Simulation summary

crystal, space group, method, isochoric heat capacity CV at T = 50 K [J/(mol K)], isochoric heat capacity CV at T = 100 K [J/(mol K)], isochoric heat capacity CV at T = 200 K [J/(mol K)], isochoric heat capacity CV at T = 298 K [J/(mol K)], isochoric heat capacity CV at T = 600 K [J/(mol K)], isochoric heat capacity CV at T = 1000 K [J/(mol K)], experiment
magnesium gallium fluoride MgGaF5, P2_12_12_1, DFT-r2SCAN, 18.2, 58.8, 115.5, 141.4, 164.5, 170.8, -
AgZnPS4, I-4, DFT-r2SCAN, 49.0, 89.6, 133.7, 151.9, 168.0, 172.2, -
Gd3InN, Pm-3m, DFT-r2SCAN, 54.0, 88.0, 110.5, 117.5, 123.0, 124.0, -
magnesium niobium molybdenum oxide Mg2NbMoO6, R3, r2SCAN+U, 15, 62, 145, 188, 231, 242, -
AlNbO4 (aluminum niobate), P2/c, DFT-r2SCAN, 7.2, 29.4, 76.2, 104.4, 135.0, 144.0, "AlNbO4 (C2/m): heat capacity = 98.88 J/(mol K) (polycrystal, 273 K, DSC)"
MnCrAsO6, P42nm, r2SCAN+U, 7.2, 39.6, 108.0, 152.1, 200.7, 215.1, -
cobalt gallium chromium oxide CoGaCrO4, P4_122, r2SCAN+U, 10.5, 41.3, 97.3, 129.5, 161.0, 169.4, -
Pr2Br5, P21/m, r2SCAN+rVV10, 83.3, 139.3, 164.5, 170.1, 173.6, 174.3, -
SnSiO3, R-3, r2SCAN+rVV10, 11.5, 29.0, 60.5, 83.0, 110.5, 119.5, -
laurionite-type strontium hydroxide iodide (Sr(OH)I), -, DFT-r2SCAN, 34.0, 51.6, 70.4, 79.6, 88.0, 91.2, -
strontium yttrium silver selenide SrYAgSe3, P2_1/m, r2SCAN+rVV10, 63.0, 114.0, 139.2, 144.6, 148.2, 149.4, -
Ba2(CN2)Cl2, C2/m, r2SCAN+rVV10, 51.1, 98.0, 130.2, 142.8, 158.9, 166.6, -
Cu2Ga2SeS3, C2, DFT-r2SCAN, 52.8, 109.6, 164.0, 181.6, 194.4, 197.6, -
C20H12MnN2O4, C2/c, r2SCAN+rVV10, 78, 152, 265, 370, 624, 780, -
D019 Mg3Sn, -, DFT-r2SCAN, 31.2, 66.4, 88.8, 94.4, 98.4, 99.2, -
sodium barium palladium hydride NaBaPdH3, P6_3/mmc, DFT-r2SCAN, 41.4, 67.8, 94.8, 108.6, 129.6, 140.4, -
AgMg3(CO3)4, C2, DFT-r2SCAN, 38, 126, 242, 306, 410, 460, -
Zn4B2S6O25, P-3, DFT-r2SCAN, 104, 248, 440, 570, 773, 858, -
indium chromium vanadium fluoride InCrVF6, P312, r2SCAN+U, 51.3, 97.2, 161.1, 189.9, 214.2, 220.5, -
NaLaCoWO6, P2_1, r2SCAN+U, 37, 95, 165, 199, 233, 243, -
E-type gadolinium pyrosilicate (Gd2Si2O7), Pnma, DFT-r2SCAN, 32, 82, 151, 190, 243, 262, -
ordered Hg0.5Cd0.5Te, P-4m2, r2SCAN+rVV10, 28.6, 41.8, 47.6, 48.8, 49.6, 49.8, -
strontium bismuth aluminum oxide Sr3BiAlO6, P2_1/c, DFT-r2SCAN, 45, 110, 188, 226, 260, 268, -
Gd2GeB2O8, Pbcn, DFT-r2SCAN, 31, 79, 156, 208, 281, 307, -